Computed values

At the HSE06 + SOC level, holes in HgZn3S4 [P-43m] shows a Seebeck coefficient (1e+18 cm⁻³ doping, 600 K) of 692 uV/K, a Seebeck coefficient (1e+19 cm⁻³ doping, 600 K) of 494 uV/K, a Seebeck coefficient (1e+20 cm⁻³ doping, 600 K) of 300 uV/K and a Seebeck coefficient (1e+21 cm⁻³ doping, 600 K) of 129 uV/K.

According to hybrid DFT (HSE06), S on the Si site (S_Si) in HP3-silicon disulfide has a double donor level (+2/+1) above Ev of 0.60 eV, a double donor level (+2/+1) below Ec of 3.60 eV, a donor level (+1/0) above Ev of 1.29 eV, a donor level (+1/0) below Ec of 2.91 eV, an acceptor level (0/-1) above Ev of 2.34 eV and an acceptor level (0/-1) below Ec of 1.86 eV.

According to r²SCAN+rVV10 with HSE06 band edges, Rb-site Sr (Sr_Rb) in Na3As-type rubidium antimonide (Wyckoff site 2b, x = 0, y = 0, z = 0.25, growth conditions minimizing the defect formation energy) has an E_form (EF at midgap) of -0.05 eV.

According to DFT (r2SCAN), Ca2 Mg1 Pt3 Si4 [P4̄m2] has a first-neighbor distance r(Pt–Si) of 2.40 Å, a first-neighbor distance r(Mg–Si) of 2.58 Å and a first-neighbor distance r(Ca–Si) of 3.15 Å.

At the r²SCAN+U level, K3 Mo1 O8 V2 [P3̄m1] shows a volume of 15 A^3/atom.

According to DFT (r2SCAN), Ge2 Pt3 [Pnma] has a min. mode Gruneisen parameter at Γ (wavenumbers over 50 cm⁻¹) of 1.64, a Gruneisen parameter of the highest-frequency Gamma-point phonon of 1.70, a pressure coefficient of the highest zone-center phonon frequency of 2.32 cm⁻¹ per GPa, a highest Γ-point phonon frequency without LO–TO splitting of 245 cm⁻¹, a dω/dP of the highest Raman-active mode of 2.32 cm⁻¹ per GPa and a bulk modulus K under hydrostatic loading of 180 GPa.

At the MEAM (force field) level, Co4 Ni5(100) [I4/mmm] (7.4 Å thick film) shows an E_surf of 2.0 J/m².

At the PBEsol+DMFT at 600 K with J = 0 eV, paramagnetic level, LiLa2MoO6 [P21/c] (j: 0.0, double counting: following, bands: pbesol, kelvin: 600) shows an energy gap from paramagnetic DMFT of 0.0 eV, a largest long-time local moment (z component, paramagnetic DMFT) of 0.73 μ_B and a largest single-axis instantaneous local moment from dynamical mean-field theory of 1.53 μ_B.

At the DFT (r2SCAN) level, Ca2 Pd1 [P6̄2m] shows a L* value of 82, a CIE 1976 a* coordinate of 0.00, a b* (CIELAB color) of 13 and a chroma (C*ab) of 13.

At the r²SCAN+rVV10 level, Bi2 La1 Sb2 [Cmcm] shows an interband part of Im ε(ω) at a photon energy of 0.5 eV of 78, an interband part of Im ε(ω) at a photon energy of 0.75 eV of 54, an interband part of Im ε(ω) at a photon energy of 1 eV of 37, an interband part of Im ε(ω) at a photon energy of 1.25 eV of 31, an interband part of Im ε(ω) at a photon energy of 1.5 eV of 32 and an interband part of Im ε(ω) at a photon energy of 2 eV of 24.

According to SG4, Mg2 S4 Sn1 [I4̄2m] has a lowest zone-centre optic mode frequency (negative when imaginary) of 98.92 cm⁻¹, a one-third of the trace of the high-frequency dielectric tensor of 4.734, a directionally averaged long-wavelength refractive index of 2.176 and a Δn (ne − no) of 0.055.

At the DFT (r2SCAN) level, Cr1 Mo1 Si4 [P4/mmm] shows a G of 192 GPa, a Young modulus of 444 GPa, a transverse contraction ratio of 0.16, a crystal density of 5.75 g/cm³, a bulk modulus of 214 GPa and a universal anisotropy index (5G_V/GR + KV/KR − 6) of 0.16.

At the DFT (r2SCAN) level, Pb4FeSb6S14 [P21/c] shows a mh* along a of 3.8 m_0.

According to DFT (PBEsol), indium vanadate [Pnc2] (remark: without LO-TO splitting) has a highest phonon wavenumber at q = 0 (without LO–TO splitting) of 862 cm⁻¹. In the lab, InVO4 (Cmcm) shows a highest zone-centre phonon of 918 cm⁻¹ (Raman).

According to DFT (PBEsol), Ba1 Mg2 O8 P2 [P3̄] (remark: without LO-TO splitting) has a highest phonon wavenumber at q = 0 (without LO–TO splitting) of 1157 cm⁻¹.

According to r²SCAN+rVV10, F4̄3m SiC(111)A deposited on F4̄3m BP(111)B, fit 4 has an ideal work of adhesion of 5.57 J/m², a minimum atom–atom separation across the interface of 1.83 Å and an interfacial dipole of -1.21 eV.